We ran r²SCAN on TaHfMo2P4 (space group Pmm2) and found that its volume per atom is 15.6 Å^3/atom. When NaRh5P3 (space group Pnma) is calculated with r²SCAN, the volume per atom is 14.3 Å^3/atom. When SrPb2SnTe4 (space group P4/mmm) is calculated with r²SCAN, the volume per atom is 35.1 Å^3/atom. We ran MACE-MPA-0+D3(BJ) (machine-learned potential) on PNO2F6 (space group C2/m) (-1% biaxial strain parallel to (001)) and found that its volume per atom is 12.8 Å^3/atom. When Cs3CeY2Se6 (space group C2/m) is calculated with r2SCAN+rVV10, the volume per atom is 33.0 Å^3/atom. We ran r²SCAN on Sr4Sn2N (space group I41/amd) and found that its volume per atom is 29.5 Å^3/atom. We ran r2SCAN+rVV10 on Rb2AgAuCl6 (space group I4/mmm) and found that its volume per atom is 27.4 Å^3/atom. We ran GGA-PBEsol on ordered Sc0.5In0.25Al0.25N (space group P2/m) (+2.4% axial strain in the [100] direction) and found that its volume per atom is 11.0 Å^3/atom. We ran GGA-PBEsol on CaNi3Si2 (space group P6/mmm) and found that its volume per atom is 13.7 Å^3/atom. We ran r²SCAN on YbNi2Si2 (space group I4/mmm) and found that its volume per atom is 14.7 Å^3/atom. When Hg2SbI2 (space group P-1) is calculated with r2SCAN+D3(BJ), the volume per atom is 36.1 Å^3/atom. We ran r2SCAN+rVV10 on TlAgZn2Cl6 (space group C2/c) and found that its volume per atom is 26.8 Å^3/atom. We ran PBE+D3 on orthorhombic palladium diselenide (space group Pbca) and found that its volume per atom is 19.7 Å^3/atom. Measurements on it find a volume of 21.20 Å³/atom (diffraction). When LaY5Al6 (space group Immm) is calculated with r²SCAN, the volume per atom is 24.0 Å^3/atom. When ordered MgSe0.75S0.25 (space group Pm-3m) is calculated with r²SCAN, the volume per atom is 19.8 Å^3/atom. When Fe8SbAs3 (space group I4mm) is calculated with HSE, the volume per atom is 15.2 Å^3/atom. We ran r²SCAN on K2RuO2F4 (space group C2/m) and found that its volume per atom is 14.6 Å^3/atom. When Ba3Pd4Ag2 (space group C2/m) is calculated with r²SCAN, the volume per atom is 27.0 Å^3/atom. We ran r2SCAN+rVV10 on Sc2Ni3ZnSb3 (space group P3m1) and found that its volume per atom is 18.1 Å^3/atom. When CeAlGeO (space group P4/nmm) is calculated with r²SCAN, the volume per atom is 18.9 Å^3/atom. We ran r²SCAN on NiPt2 (space group I4/mmm) and found that its volume per atom is 13.9 Å^3/atom. When Y4MgIn3 (space group I4/mmm) is calculated with r²SCAN, the volume per atom is 26.5 Å^3/atom. When NaCl-type copper(I) hydride is calculated with PET-OMat-S (machine-learned potential), the volume per atom is 7.4 Å^3/atom. Measurements on CuH (P63mc) find a volume of 8.36 Å³/atom (diffraction). We ran HSE on VPt2Ni2 (space group C2/m) and found that its volume per atom is 12.7 Å^3/atom. When Sc3Ru2Si4 (space group C2/m) is calculated with r²SCAN, the volume per atom is 16.5 Å^3/atom. We ran GGA-PBEsol on TiN (space group P63/mmc) and found that its volume per atom is 9.6 Å^3/atom. Measurements on TiN (Fm-3m) find a volume of 9.49 Å³/atom (diffraction). When Ag2HgGeTeS3 (space group Cm) is calculated with r²SCAN, the volume per atom is 25.0 Å^3/atom. We ran r²SCAN on GTOS (space group I4/mmm) and found that its volume per atom is 15.1 Å^3/atom. We ran r²SCAN on PtSe (space group P42/mmc) and found that its volume per atom is 21.7 Å^3/atom. We ran r²SCAN on BaSr7Ca4 (space group Cm) and found that its volume per atom is 52.7 Å^3/atom. When CuSiO (space group C222) is calculated with r²SCAN, the volume per atom is 13.9 Å^3/atom. When LiAlC4N4 (space group P-43m) is calculated with PET-OMAD-S+D3(BJ) (machine-learned potential), the volume per atom is 20.4 Å^3/atom.